Cesium
First ionisation energy: 3.89 eV

Radon
First ionisation energy: 10.75 eV

Lanthanum
First ionisation energy: 5.58 eV

Bromine
First ionisation energy: 11.81 eV

Chlorine
First ionisation energy: 12.97 eV

Es
First ionisation energy: 6.37 eV